Task: estimate the PBE result for orthorhombic K₂CuBi (space group Cmcm, No. 63).
Answer: ρ 4.13 g cm⁻³, signed distance to the hull of all other phases (positive above) 53 meV atom⁻¹ and crystal binding energy relative to isolated atoms 2.18 eV atom⁻¹

Q: What does G₀W₀@r2SCAN give for zabuyelite (lithium carbonate) (start: r²SCAN)?
A: The minimum direct gap from r²SCAN-based G₀W₀ is 9.62 eV and the offset of the smallest direct gap above the band gap in G0W0 starting from r2SCAN is 0.13 eV.
Experiment gives Li2CO3 (C2/c) an optical gap of 7.5 eV (roughly, between 7.1 and 7.6 eV by the onset's assumed shape, at 295 K, by reflection electron energy loss spectroscopy).

Q: What does PBEsol give for Ga3AlP4 (space group P3m1)?
A: The Hill-averaged shear modulus G_H is 49.95 GPa, the polycrystalline Young's modulus (Hill) is 125.3 GPa, the single-crystal elastic constant C11 is 158.3 GPa, the single-crystal elastic constant C12 is 55.14 GPa and the single-crystal elastic constant C13 is 38.46 GPa.

Q: What does r2SCAN give for tetragonal Y₂Ru₂Al (space group P4/mbm, No. 127)?
A: The net magnetic moment μ is 0.0 μ_B/atom.

Task: estimate the r2SCAN result for CrMn (space group Pm-3m).
Answer: modulus of rigidity (G) 62.1 GPa and Young's modulus E 149 GPa

Task: estimate the r2SCAN result for tetragonal BaBi₂O₂F₄ (space group I4/mmm, No. 139).
Answer: net magnetic moment μ 0.0 μ_B/atom

Task: estimate the rev-vdW-DF2 result for an ultrathin sheet of trigonal H₂FeO₂ (space group P3̄m1, No. 164) (number of layers: 2).
Answer: cleavage energy 0.5 J m⁻²

Task: estimate the r2SCAN+rVV10 result for rhombohedral Sr₂AgO₂Br (space group R3̄m, No. 166).
Answer: ρ 4.79 g cm⁻³, signed distance to the hull of all other phases (positive above) 20 meV atom⁻¹ and crystal binding energy relative to isolated atoms 4.57 eV atom⁻¹

Task: estimate the r2SCAN result for Li3TlSnSe4 (space group P2).
Answer: ρ 4.22 g cm⁻³, signed distance to the hull of all other phases (positive above) 46 meV atom⁻¹ and crystal binding energy relative to isolated atoms 3.16 eV atom⁻¹

Q: What does PBEsol give for Al4AsSb3 (space group Amm2)?
A: The cell volume per atom is 28 Å^3/atom.

Task: estimate the PBEsol result for trigonal ScGaPAs (space group P3m1, No. 156) (remark: without LO-TO splitting).
Answer: ω_max(Γ) 358 cm^-1

Q: What does r2SCAN give for RaAg2 (space group P6/mmm) (wavelength: 633, thickness: 10)?
A: The plasma energy (minimum over polarisation directions) is 3.37 eV, the optical reflectance for 633 nm light is 58 %, the −ε′/ε″ (633 nm) is 0.53, the CIE 1976 lightness (L*) is 81, the a* (+ red, − green) is -3 and the CIELAB b* is 6.